First-principles data

When orthorhombic K₂U₇O₂₂ [Pbam, No. 55] is calculated with r²SCAN, the heat of formation is -3.17 eV atom⁻¹.
We ran r2SCAN+U on Ni2InO4 [Fd-3m] and found that its oxygen electric field gradient (EFG) asymmetry parameter is 0.00, its magnitude of CQ(O) is 1.05 MHz and its frequency of the uppermost O NQR line is 0.316 MHz.
When Ba3CaFe2O9 [P63/mmc] is calculated with r2SCAN+U, the energy above the convex hull is 0.0 meV per atom and the mass per unit volume is 5.68 g/cm3.
We ran r2SCAN+rVV10 with HSE06 band edges on a film of half-Heusler LiZnN(110) on cubic CdSe(110) and found that its valence-band offset (LiZnN minus CdSe) is 0.304 eV and its conduction-band offset (LiZnN minus CdSe) is 0.813 eV.
We ran r2SCAN+rVV10 on orthorhombic C₂H₂CdIN₃S [Pbcn, No. 60] and found that its electron mass parallel to the a-axis is 3.2 mₑ, its effective electron mass in the b direction is 4.9 mₑ and its electron effective mass me* along the c direction is 6.5 mₑ.
When monoclinic Na₂MnFeO₄ [P2/m, No. 10] is calculated with HSE, the largest magnitude of the magnetisation integrated over one Fe-centred atomic sphere is 3.99 Bohr magnetons, the largest magnitude of the magnetisation integrated over one Mn-centred atomic sphere is 3.36 Bohr magnetons and the largest magnitude of the magnetisation integrated over one O-centred atomic sphere is 0.20 Bohr magnetons.
We ran r²SCAN on the (010) surface of Bi2W2O9 [Pbcn] (ending in 2 O over 4 O) and found that its out-of-plane displacement of outer oxygen atoms (positive away from the slab centre) is -0.02 Å.
We ran r²SCAN on tetragonal Ag₂AuSb [P4/mmm, No. 123] and found that its closest Ag–Ag contact distance is 2.98 Å and its nearest-neighbour bond length d(Au–Sb) is 2.98 Å.
When tetragonal CaBe₂N₂ [I4/mcm, No. 140] is calculated with r²SCAN, the net magnetization is 0.00 μB per atom.
When orthorhombic SrFe₂Ga₃ [Cmcm, No. 63] is calculated with r²SCAN, the heat of formation is -0.27 eV atom⁻¹.
We ran r2SCAN + spin-orbit coupling on Ti2FeNi [P4/mmm] and found that its m_orb(Ti) for M ∥ c is -0.008 Bohr magnetons, its m_orb(Ni) for M ∥ c is 0.013 Bohr magnetons, its Ti orbital magnetic moment (spin quantization axis along a) is -0.009 Bohr magnetons and its Ni orbital magnetic moment (spin quantization axis along a) is 0.010 Bohr magnetons.
We ran r²SCAN on LiAg2SbSeS3 [P21/c] and found that its heat of formation is -0.41 eV atom⁻¹.
We ran r²SCAN on the (103) facet of tetragonal Mg₂CuGa₄ [P4/mmm, No. 123] and found that its work function is 4.02 eV.
When cubic Cs₂NaGdH₆ [Fm3̄m, No. 225] is calculated with r2SCAN+rVV10 (remark: the magnetic order is undecided), the max. atomic moment is 6.84 Bohr magnetons, the magnetization is 0.00 T and the lowest energy among non-FM spin configurations, referenced to FM is 0.0 meV per magnetic atom.
We ran MS1 on tetragonal TiCu₂Pd [P4/mmm, No. 123] and found that its net magnetization is 0.39 μB per atom.
When orthorhombic UAs₂ [Pnma, No. 62] is calculated with r²SCAN, the average volume per atom is 22.1 Å³ per atom. Experiment gives UAs2 (P4/nmm) a volume of 21.15 Å³/atom (diffraction).
When B1 PbTe is calculated with r2SCAN+rVV10 and r2SCAN, the ⟨ħω_LO⟩ is 15 meV.
We ran r²SCAN on Mg2Te3O [P21] and found that its softest optical mode frequency at q = 0 (negative if unstable) is 43.81 cm^-1, its direction-averaged optical dielectric constant is 7.778 and its orientationally averaged refractive index in the long-wavelength limit is 2.789.
When triclinic Na₆PtF₁₂ [P1̄, No. 2] is calculated with r2SCAN shifted to the HSE06 gap, the calculated energy difference ΔE (absorption onset minus band gap) is 0.02 eV, the optical absorption edge at 10 μm⁻¹ (direct transitions only) is 2.16 eV, the coefficient of direct absorption for 589 nm light is 0.00 per μm and the ideal solar cell efficiency η (thickness L = 0.5 μm, direct absorption) is 18.3 %.
We ran r2SCAN + spin-orbit coupling on valence-band holes in tetragonal ordered SrSe₀.₈S₀.₂ [I4/mmm, No. 139] and found that its thermopower at 300 K for a doping level of 1e+18 cm⁻³ is 494 μV K⁻¹, its thermopower at 300 K for a doping level of 1e+19 cm⁻³ is 300 μV K⁻¹, its thermopower at 300 K for a doping level of 1e+20 cm⁻³ is 128 μV K⁻¹ and its thermopower at 300 K for a doping level of 1e+21 cm⁻³ is 38 μV K⁻¹.
When Y4Mg3Pt2 [P2/m] is calculated with r²SCAN, the Y 4d PDOS per atom integrated over occupied states is 2.3, the Y 4d-band center vs. EF (occupied states) is -1.83 eV, the Pt 5d PDOS per atom integrated over occupied states is 9.0 and the Pt 5d-band center vs. EF (occupied states) is -3.72 eV.
We ran MACE-MPA-0 (machine-learned potential) on the (110) facet of cubic ZnInSn [F4̄3m, No. 216] (18.6-Å-thick slab) and found that its surface energy per unit area is 0.37 J m⁻².
We ran r²SCAN on Cu at infinite dilution in orthorhombic ScTi₃N₄ [Cmmm, No. 65] and found that its dilute heat of solution of Cu is 1.60 eV, its dissolution energy of copper at saturation is 1.60 eV, its Cu solute misfit volume ΔV is 1.0 Å^3 and its ΔH_sol(saturation) − ΔH_sol(elemental reference) is 0.00 eV.
When tetragonal V₅Cr₃ [P4/mmm, No. 123] is calculated with r²SCAN, the mass per unit volume is 6.75 g/cm3.
When negative charge carriers (e⁻) in trigonal SrZn₂N₂ [P3̄m1, No. 164] is calculated with r2SCAN + spin-orbit coupling, the thermopower at 300 K for a doping level of 1e+18 cm⁻³ is -240 μV K⁻¹, the thermopower at 300 K for a doping level of 1e+19 cm⁻³ is -87 μV K⁻¹ and the thermopower at 300 K for a doping level of 1e+20 cm⁻³ is -26 μV K⁻¹.
We ran r2SCAN+rVV10 with HSE06 band edges on the PtSeTe/SnS vdW heterojunction (remark: this method failed a lab check: barrier for holes) and found that its valence-band offset (SnS minus PtSeTe) is -0.329 eV.
We ran LDA on tetragonal ordered BeMgSe₀.₅Te₁.₅ [P4̄m2, No. 115] and found that its softest optical mode frequency at q = 0 (negative if unstable) is 32.68 cm^-1.
We ran r2SCAN+rVV10 and r2SCAN on rhombohedral MoTeS [R3m, No. 160] (remark: signs depend on the cell's orientation) and found that its piezoelectric strain coefficient d15 is -6.6 pC/N, its piezoelectric strain coefficient d22 is -4.8 pC/N, its piezoelectric strain coefficient d31 is 0.4 pC/N and its piezoelectric strain coefficient d33 is -11.4 pC/N.
When tetragonal ordered Ni₇Ga₀.₅Al₀.₅ [P4/mmm, No. 123] is calculated with r²SCAN, the bulk modulus B is 209 GPa.
We ran r²SCAN on tetragonal Pt₅GeSb [P4/mmm, No. 123] and found that its unscreened plasma energy of the conduction electrons is 4.41 eV, its minimum principal-axis bare plasma energy ħω_p,min is 4.07 eV, its lowest plasmon excitation energy is 15.18 eV, its percentage of solar radiation absorbed by an opaque slab is 40 %, its visible transmittance T_vis at a film thickness of 10 nm is 13 % and its width of the hyperbolic region is 0.00 eV.
We ran HSE on trigonal Rb₃MnCr₂Cl₉ [P3̄m1, No. 164] and found that its calculated Eg^dir is 1.45 eV.
We ran r2SCAN+rVV10 on trigonal Si₃N₄(101̄0) deposited on cubic PbTe(110) and found that its ideal work of separation (W_sep) is 1.21 J m⁻², its minimum interfacial distance is 2.24 Å and its potential step due to the interface dipole is 0.10 eV.